Simulation summary

[r²SCAN+rVV10] amorphous Al51La49 oxide (remark: a learned potential made the glass): mass density = 4.976 g/cm^3, modulus of elasticity in tension = 99.898 GPa, average number of nearest neighbors per cation = 5.579, average bond length d_avg = 2.218 Å, ΔEf = -3.496 eV atom⁻¹
[r2SCAN] Hf2TiNbC4 [P2/m]: 400–700 nm absorption cross section per volume of a sphere in water in the small-particle limit = 10 μm²/μm³, 700–1350 nm absorption cross section per volume of a sphere in water in the small-particle limit = 10 μm²/μm³
[r2SCAN] LaCoAl [Pbcm], Pd(Co), 1 in every 8 substituted: cell parameter a = 5.747 Å, b-axis length = 7.712 Å, unit-cell edge length c = 5.430 Å, mean dopant-site bond length (CN = 11) = 2.949 Å, ΔV_atom/V_atom = 1.438 %
[r²SCAN+rVV10 shifted to the HSE06 gap] C22H40N4 [P-1]: calculated absorption onset relative to the band gap = 0.02 eV, threshold energy for direct absorption of 10 per micrometer = 3.06 eV, α_dir(589 nm) = 0.00 per μm, theoretical maximum power conversion efficiency of a 0.5 μm thick solar cell from direct absorption = 5.9 %
[r2SCAN] Ca2Ni6P5 [I4/mmm]: G-modulus = 78 GPa, modulus of elasticity in tension = 198 GPa
[HSE06] Cu3BO6 [Pnma]: calculated energy band gap = 1.62 eV
[r2SCAN] Cu2ZnHfS4 [I-42m]: elastic modulus c11 = 102 GPa, elastic modulus c12 = 77.6 GPa, elastic modulus c13 = 68.3 GPa, elastic modulus c33 = 97.5 GPa, elastic modulus c44 = 25.4 GPa, elastic modulus c66 = 33.2 GPa
[r²SCAN+rVV10] C12H18N4O2 [C2/c]: E_hull = 173 meV per atom, E_coh = 4.62 eV atom⁻¹, ρ = 1.44 g/cm^3
[r2SCAN] LaNiAuGe2 [I-4m2]: absolute value of the nuclear quadrupole coupling constant of nickel = 3.35 MHz, highest-frequency Ni NQR line = 1.68 MHz, electric field gradient (EFG) Vzz at germanium nuclei = 6.73 ×10²¹ V/m², germanium electric field gradient (EFG) asymmetry parameter = 0.71, absolute value of the nuclear quadrupole coupling constant of germanium = 31.9 MHz, highest-frequency Ge NQR line = 5.10 MHz
[r²SCANh] CdGaAlSiAs4 [Pc]: calculated minimum direct band gap = 1.94 eV, calculated E_gap with SO coupling = 1.86 eV, ρ = 4.80 g/cm^3, formation energy with respect to competing phases = 12 meV per atom
[LAK] NaOsO3 [Pnma]: elastic constant C33 = 275 GPa, elastic constant C44 = 73.1 GPa, elastic constant C66 = 80.6 GPa
[r2SCAN] CaRhZn11 [C2/m]: Drude plasma energy ħΩ_p = 4.99 eV, Fermi-surface rms average of vF = 6.17 ×10⁵ m/s, figure of merit ρ0λ = 13.4 ×10⁻¹⁶ Ω m², plasma frequency along the direction where it is lowest = 4.21 eV, ħω_p (max) = 5.65 eV, resistivity–mean free path product along the best axis = 11.2 ×10⁻¹⁶ Ω m²
[r2SCAN] (100) Yb3InO surface [Pm-3m]: r2SCAN molecular adsorption energy of N2 = -1.40 eV
[r2SCAN] SrRhGe3 [I4mm], external pressure of 5 GPa: lowest q = 0 optical phonon frequency ν_opt (minus sign if imaginary) = 111.1 cm^-1
[PBEsol] In3Ga2As4Bi [R3m]: density of electronic states g(E) within roughly 0.2 eV on either side of the Fermi level = 0.115 states/eV per atom, GH = 21.59 GPa, aggregate Young's modulus Y (VRH) = 56.99 GPa, elastic constant C11 = 84.71 GPa, elastic constant C12 = 37.06 GPa, elastic constant C13 = 33.67 GPa
[r²SCAN+rVV10, from the optical spectrum] L11 silver antimony ditelluride: plasma frequency ωp of the free electrons = 2.78 eV
[HSE06] SrIn2O4 [Fd-3m]: calculated minimum direct band gap = 3.30 eV, calculated E_gap with SO coupling = 3.30 eV; vs measured: SrIn2O4 (orthorhombic, Pnma): band gap 3.8 eV (powder, UV-vis diffuse reflectance)
[r²SCAN+rVV10 shifted to the HSE06 gap] Cs3KIn2Br6 [C2/m]: index of refraction at 589 nm for light polarized 15° from the c-axis = 1.91, refractive index for 589 nm light polarised at an angle of 11° to the a-axis = 1.93, refractive index along the b axis at 589 nm = 1.96
[r2SCAN] MoPt6Cu [P4/mmm]: elastic modulus c11 = 371 GPa, elastic modulus c12 = 203 GPa, elastic modulus c13 = 218 GPa, elastic modulus c33 = 353 GPa, elastic modulus c44 = 123 GPa, elastic modulus c66 = 106 GPa
[r2SCAN] BaHN [Pnma]: E_f = -0.73 eV atom⁻¹; vs measured: BaHN (Fm-3m): formation enthalpy -0.777 eV/atom (298 K)
[r²SCAN+U] EuCrAmSnO6 [F-43m]: electric field gradient (EFG) Vzz at europium nuclei = 0.12 ×10²¹ V/m², europium electric field gradient (EFG) asymmetry parameter = 0.00, absolute value of the nuclear quadrupole coupling constant of europium = 2.53 MHz, highest-frequency Eu NQR line = 0.760 MHz, electric field gradient (EFG) Vzz at chromium nuclei = -0.42 ×10²¹ V/m², chromium electric field gradient (EFG) asymmetry parameter = 0.00
[r2SCAN] Ca2Au3Si [Cm]: electric field gradient (EFG) Vzz at silicon nuclei = 1.65 ×10²¹ V/m², silicon electric field gradient (EFG) asymmetry parameter = 0.68
[MS0] NaAlS2 [I-42d]: calculated lowest direct bandgap = 4.747 eV
[r2SCAN] Ag2CuAl [Pmmm]: ρ = 8.368 g/cm^3, average nearest-neighbor distance = 2.738 Å, cell parameter a = 2.909 Å, b-axis length = 3.685 Å, unit-cell edge length c = 5.669 Å, ⟨d⟩ from the Ag site to its 12 NNs = 2.785 Å
[r2SCAN] Y2RhPt3In2 [P3m1]: N(EF) = 0.41 per eV per atom
[r2SCAN] Ac3AlVS7 [P63]: net magnetic moment μ = 0.00 μB per atom
[r²SCAN+rVV10] Na2UGeTe4 [P2/m]: E_hull = 37 meV per atom, E_coh = 3.62 eV atom⁻¹, ρ = 5.88 g/cm^3
[rVV10] MgAl2SnO6 [P-3m1]: lowest q = 0 optical phonon frequency ν_opt (minus sign if imaginary) = 58.21 cm^-1
[r2SCAN] Sr2MnRh4Sb3 [P-4m2]: log-log slope of magnetic moment versus volume = 0.35, K = 104 GPa
[r2SCAN] Na3AlCr2Se6 [C2/m]: average atomic basin volume of sodium from Bader analysis = 9.4 Å3, average atomic basin volume of aluminum from Bader analysis = 5.6 Å3, average atomic basin volume of chromium from Bader analysis = 10.9 Å3, average atomic basin volume of selenium from Bader analysis = 32.3 Å3
[r²SCAN+rVV10] Ba2Zn2As3 [C2/m]: elastic modulus c11 = 107 GPa, elastic modulus c12 = 25.0 GPa, elastic modulus c13 = 26.9 GPa, elastic modulus c22 = 96.6 GPa, elastic modulus c23 = 35.0 GPa, elastic modulus c33 = 83.3 GPa
[HSE06] Tb2PbTe [R-3m]: ρ = 8.85 g/cm^3, formation energy with respect to competing phases = 20 meV per atom